{"formula": "CuTe", "sg": "P-3m1", "xc": "isotropic Eliashberg theory in PBEsol", "superconducting temperature by isotropic Eliashberg theory [K]": 0.4}
{"formula": "α-GeTe", "case": "+2% equibiaxial strain in (0001)", "experimental value": "unstrained GeTe (Fm-3m): volume = 27.27 Å³/atom (diffraction)", "xc": "PBE", "volume [Å³ per atom]": 29.0}
{"formula": "Hf2GeP", "sg": "P6_3/mmc", "xc": "r2SCAN", "spin polarisation of the current, negative for the minority spin [%]": 0.0}
{"formula": "BiNiO3", "sg": "R3", "xc": "r2SCAN", "density [g/cm³]": 9.19, "energy above competing phases [meV/atom]": 32, "cohesive energy [eV/atom]": 4.24}